First-principles data

Ca3B2N4 (space group R-3m); a learned potential, harmonic, at constant volume, on a structure that the potential relaxed and DFT didn't; constant-volume heat capacity CV at 298 K (MLIP, harmonic approximation): 160.2 J/(mol K)
L10 PtZn, at 2.5 GPa; PBEsol; lowest q = 0 optical phonon frequency ν_opt (minus sign if imaginary): 165.9 cm-1; linear CTE α_avg (300 K): 10.10 ppm/K; thermodynamic Grüneisen parameter γth at room temperature: 2.274; Cp at room temperature: 49.00 J/(mol K); standard entropy at 298.15 K: 73.48 J/(mol K)
PtO2 (space group P-3m1); PET-MAD, harmonic (on a structure that the potential relaxed and DFT didn't); upper-to-lower edge frequency ratio of the lowest phonon band gap (machine-learning potential, 1 if no gap): 1.48; zero-point energy from a machine-learned potential: 76.0 meV per atom; vibrational contribution to the entropy at T = 298 K (ML potential): 51.3 J/(mol K); constant-volume heat capacity CV at 298 K (MLIP, harmonic approximation): 53.1 J/(mol K)
Cr3Si-type Nb3Sb; PBEsol; lowest q = 0 optical phonon frequency ν_opt (minus sign if imaginary): 113.3 cm-1; linear CTE α_avg (300 K): 6.889 ppm/K; thermodynamic Grüneisen parameter γth at room temperature: 1.763; Cp at room temperature: 96.52 J/(mol K); standard entropy at 298.15 K: 126.36 J/(mol K) [experiment: Nb0.75Sb0.25 (alloy, Pm-3n): heat capacity = 24.45 J/(mol K) (300 K, heat-pulse calorimetry)]